At the r2SCAN+rVV10 level, YSnVS₅ in P2₁/m shows a D_calc of 4.16 g/cm^3, an energy relative to competing phases of 55 meV/atom and an atomization energy per atom of 4.81 eV/atom.
According to r2SCAN+rVV10, K₅BaNbP₄ in Cc has a minimum niobium–phosphorus bond distance d_min of 2.40 angstrom, a minimum barium–phosphorus bond distance d_min of 3.23 angstrom and a minimum potassium–phosphorus bond distance d_min of 3.24 angstrom.
At the r2SCAN+U level, Zn2V4O9 in P-1 shows an energy above the ground-state hull of 59 meV/atom and a D_calc of 5.26 g/cm^3.
At the r2SCAN meta-GGA level, Sr₂Pd₃CuSi₄ in P4̄m2 shows an interband contribution to ε_2 at 3 eV of 4.7 and an interband contribution to ε_2 at 5 eV of 6.2.
At the HSE06 hybrid DFT level, HfMo₁₁Ge₄ in Cc (far configuration) shows a mean density of states in a window of roughly ±0.4 eV centred on E_F of 0.389 states/eV per atom.
According to HSE06 hybrid DFT, Al₅P₃NSb in R3m has a theoretical VBM–CBM gap of 0.00 eV.
At the r2SCAN+U level, a calcite-type CoCO₃(101̄0) slab (top layer O, then CoCO, from the bulk band edges) shows a surface ionization potential of 6.84 eV.
According to PET-OMat-S (machine-learned potential), ScRuGa₅ in P4/mmm has a lowest zone-center optical phonon frequency (negative if imaginary) of 84.80 cm^-1.
At the DD-RSH-CAM level, Pb on Bi's site in alpha-Bi2O3 in P21/c (site 4e at 0.02 0.18 0.36) shows a transition level ε(+1/-1) measured from the VBM of 1.32 eV and a transition level ε(+1/-1) measured down from the CBM of 2.57 eV.
According to r2SCAN+rVV10, HgTe in F4̄3m has a modulus of rigidity (G) of 13.2 GPa, a Young's modulus E of 36.1 GPa, a Poisson's ratio ν of 0.36, a D_calc of 7.84 g/cm^3, a bulk modulus of 43.2 GPa and a universal anisotropic index of 1.3. In the lab, it shows a shear modulus of 14.7 GPa, a Young's modulus of 39.4 GPa (290 K, Hill average from single-crystal stiffnesses), a Poisson's ratio of 0.344 (isotropic average of measured elastic constants), a density of 8.17 g/cm³ and a bulk modulus of 47.59 GPa.
According to GLLB-SC, Ga₂AlPAs₂ in Imm2 has a theoretical VBM–CBM gap of 2.00 eV.
At the r2SCAN+rVV10 level, SrZrBi2 in R-3m shows a plasma frequency of 2.35 eV, an RMS Fermi velocity of 5.72 ×10⁵ m/s, a resistivity–mean free path product (ρλ) of 52.6 ×10⁻¹⁶ Ω m², a lowest Drude plasma frequency of 1.91 eV, a largest principal value of ω_p of 2.54 eV and a ρ_0λ along the best axis of 45.3 ×10⁻¹⁶ Ω m².